Calculated properties

## monoclinic Ni2GaS3 [Cc, #9], neutral Ga-on-Ni antisite defect (site 2 of 2), 36-atom cell
r2SCAN results
mean radial displacement of the defect's first coordination shell (positive outward): 0.101 Å
maximum atomic displacement in the host lattice: 0.129 Å

## monoclinic Y4Ni2InSi4 [C2/m, #12]
r2SCAN results
remark: metallic, and in good metals electrons carry most of the heat
ratio of bulk to shear moduli (K/G): 1.48
longitudinal elastic wave velocity (vl): 5.88 km s⁻¹
transverse speed of sound: 3.51 km s⁻¹
average acoustic velocity: 3.88 km s⁻¹
TD: 433 K
glass limit of κ_lat: 1.0 W/(m K)

## AuBrF6 [P21]
r2SCAN+rVV10 results
shear modulus μ: 7.4 GPa
Young's modulus E: 19.6 GPa
Poisson's ratio: 0.31
crystallographic density Dx: 5.35 g/cm3
incompressibility K: 17.2 GPa
universal anisotropy factor AU: 1.7

## orthorhombic CuPdO2 [Pmmm, #47]
r2SCAN+U results
absolute value of the nuclear quadrupole coupling constant of oxygen: 1.38 MHz
highest nuclear quadrupole resonance frequency of oxygen: 0.415 MHz

## monoclinic MnSc2S4 [C2/m, #12]
r2SCAN results
mean on-site interatomic force constant (IFC) for Mn: 68 N/m
mean on-site interatomic force constant (IFC) for Sc: 142 N/m
mean on-site interatomic force constant (IFC) for S: 116 N/m

## glassy Mo-N-Zn (24 at.% N and 19 at.% Zn, balance Mo)
r2SCAN results
remark: a learned potential made the glass
mass density ρm: 8.70 g/cm3

## trigonal K3CdPu2O9 [P-3m1, #164]
r2SCAN results
total magnetic moment per atom: 0.1 μ_B/atom

## orthorhombic Ba5Ge2Te2 [Cmce, #64]
r2SCAN with spin–orbit coupling results
Eg (r2SCAN+SOC): 0.55 eV

## orthorhombic KAuSe [Cmcm, #63], H at an interstitial site, in the growth that favours it most
r2SCAN+rVV10 with HSE06 band edges results
charge-state +1 formation energy (EF at the VB maximum): 0.85 eV
charge-state 0 formation energy (EF at the VB maximum): 1.89 eV
charge-state -1 formation energy (EF at the VB maximum): 3.27 eV

## r-BN [R3m, #160], +1% biaxial strain in the (0001) plane
HSE06+BSE results
exciton binding energy (lowest direct state): 0.836 eV
energy of the first bright exciton: 5.085 eV
real part of the complex refractive index at 589 nm with excitonic effects: 2.224
expt.: unstrained BN (F-43m): refractive index 2.1 (300 K, infrared); unstrained BN (hexagonal, P63/mmc): exciton binding energy 150 meV (approximate)

## rhombohedral Bi2Se3
HSE06 with spin–orbit coupling results
intrinsic thermopower at 300 K: -88 μV K⁻¹
intrinsic thermopower at 600 K: -70 μV K⁻¹

## spinel ZnGa2O4 [Fd-3m, #227]
r2SCAN results
cell volume per atom: 10 A^3/atom

## Ag12CuAu [Cmmm], +1% uniaxial strain along [100]
PBEsol results
average DOS within approximately ±0.4 eV of the Fermi level: 0.264 states/eV per atom

## NiRh2Ga3 [P4/mmm]
PBEsol results
bulk elastic modulus: 197 GPa

## tetragonal PtCu5 [P4/mmm, #123]
BLYP results
average DOS within approximately ±0.2 eV of the Fermi level: 0.331 states/eV per atom

## Nb(S2)(P2S6) [Cmce], electrons
r2SCAN with spin–orbit coupling results
absolute Seebeck coefficient S(T = 900 K) at doping level N = 1e+18 cm⁻³: -723 μV K⁻¹
absolute Seebeck coefficient S(T = 900 K) at doping level N = 1e+19 cm⁻³: -525 μV K⁻¹
absolute Seebeck coefficient S(T = 900 K) at doping level N = 1e+20 cm⁻³: -327 μV K⁻¹
absolute Seebeck coefficient S(T = 900 K) at doping level N = 1e+21 cm⁻³: -135 μV K⁻¹